DFT results

Mg3In2O6 (R3m)
functional: LMBJ
remark: doubtful
hole eff. mass (directional harmonic avg.): 2.916 mₑ

ordered LiBa0.5Sr0.5Sb (P-3m1)
functional: r²SCAN
average volume per atom: 30 Å³/atom

ε-iron monosilicide
functional: M06-SX
computed lowest direct band-gap energy E_dir: 2.073 eV
experiment: smallest direct gap = 0.07 eV (cubic FeSi (B20), single crystal, 7 K, spectroscopic ellipsometry)

Y6CTe3Se2 (C2/m)
functional: r²SCAN+rVV10
⟨ε_2^inter⟩ (800–2500 nm): 10

Rb3LaCe2S6 (C2/m)
functional: r²SCAN+rVV10
zz component of the La electric-field-gradient tensor in its principal axis system: 6.66 ×10²¹ V/m²
EFG asymmetry parameter η at the La site: 0.00
modulus of the lanthanum nuclear quadrupole coupling e²Qq/h: 33.2 MHz
highest-frequency La NQR line: 7.11 MHz

Co3Ge (P-6m2)
functional: PBEsol
shear modulus of elasticity: 90 GPa
tensile modulus: 233 GPa

Ba3SrSi2 (Pmc21)
functional: r²SCAN
energy above hull (E_hull): 34 meV/atom
cohesive energy of the solid: 3.30 eV atom⁻¹
crystallographic density D_x: 4.10 g/cm³

InGaNAs (R3m)
functional: r²SCAN
remark: without LO-TO splitting
highest optical phonon frequency at Γ: 574 cm^-1

aluminum-nitrogen-oxygen glass (42.9 at.% Al, 14.3 at.% N and 42.9 at.% O), F-for-O substitution, mean over sites
functional: HSE06
remark: this method failed its lab check in oxides; a learned potential made the glass; only 2 of 6 sites gave a value
Hubbard correlation energy U_eff of the center with charge 0: -0.82 eV

amorphous Hf2Si2O5N2, Ga on Si's site, mean over sites, Fermi level at the valence band's top, against α-Ga and Si
functional: r²SCAN
remark: the same calculation in HSE06 failed its lab check in oxides; a learned potential made the glass
formation energy in charge state 0: 4.02 eV
formation energy in charge state -1: 4.42 eV
formation energy in charge state -2: 7.84 eV
formation energy in charge state -3: 10.90 eV

Ti3N2 (R-3m), on the lattice of Hf3N2
functional: PBEsol
lowest Γ-point phonon frequency excluding acoustic modes (imaginary reported as negative): 121.2 cm^-1

KMgCuSe2 (P2/c)
functional: r²SCAN
lowest Γ-point phonon frequency excluding acoustic modes (imaginary reported as negative): -39.07 cm^-1
⟨ε_∞⟩: 4.391
long-wavelength refractive index n_∞ averaged over polarisation directions: 2.095

PtV on amorphous HfSiO4
functional: r²SCAN with HSE06 band edges
remark: a learned potential made the glass; doubtful
Φ_Bp: 4.354 eV

GaSb0.75As0.25/AlAs interface (substrate: AlAs0.77Sb0.23(110))
functional: HSE06 + spin-orbit coupling
conduction band lineup (AlAs measured from GaSb0.75As0.25): 0.0697 eV
valence band lineup (GaSb0.75As0.25 measured from AlAs): 1.37 eV
computed band gap of GaSb0.75As0.25: 0.465 eV
computed band gap of AlAs: 1.90 eV

ordered AgIn0.5Ga0.5O2 (P-3m1), Sn-for-In substitution, in equilibrium with the phases into which the crystal would decompose
functional: r²SCAN with HSE06 band edges
defect formation energy with E_F halfway between the VBM and CBM: -0.09 eV

SrNi2Sb2 (P4/nmm)
functional: r²SCAN
L*: 68
CIELAB a*: 5
CIELAB b* (+ yellow, − blue): 8
metric chroma C*_ab: 9